DFT (r2SCAN) gives rhombohedral BaCeO$_{3}$ (R$\bar{3}$c) (remark: has imaginary modes; without LO-TO splitting) a maximum zone-center phonon frequency (no LO-TO splitting) of 679 1/cm. r²SCAN+U predicts that VO$_{2}$(M) (remark: without LO-TO splitting) has a maximum zone-center phonon frequency (no LO-TO splitting) of 820 1/cm. Measurements on it find a highest zone-centre phonon of 710 cm⁻¹ (low-temperature phase, infrared-active, E perpendicular to a_m, infrared spectroscopy). DFT (r2SCAN) predicts that 3C-SiC (F-43m) (remark: without LO-TO splitting) has a maximum zone-center phonon frequency (no LO-TO splitting) of 799 1/cm. When SiC (F-43m) is measured, the highest zone-centre phonon is 797.5 cm⁻¹ (3C (zinc blende), 292 K, FTIR reflectance). DFT (PBEsol) predicts that TiAg2 (P4/nmm) (remark: without LO-TO splitting) has a maximum zone-center phonon frequency (no LO-TO splitting) of 297 1/cm.